DFT results

| Compound | Symmetry | System | experimental value | Theory | Result |
|---|---|---|---|---|---|
| 10 µm thick 2H-BP layer with a doping concentration of 3.5 × 10¹⁵ cm⁻³ | - | - | - | VASP (mBJ) | reverse breakdown voltage VBR 667 V; field at which the electron impact ionization coefficient reaches 10⁴ cm⁻¹ 1.18 MV/cm; drift velocity of electrons at breakdown 0.990 10⁷ cm/s |
| L10 GaTi | P4/mmm, #123 | (101) facet | - | r²SCAN+rVV10 | surface energy per unit area 1.9 J/m^2 |
| Mg2RuH6 | P-3 | - | - | DFT-r2SCAN | total magnetic moment per atom 0.0 μ_B/atom |
| B20 AlPt | - | at p = 2.5 GPa | AlPt (cubic chiral B20 (FeSi type), P213) at ambient pressure: band gap 0 eV (metallic, no gap) | DFT (LDA) | calculated band-gap energy 0.0 eV |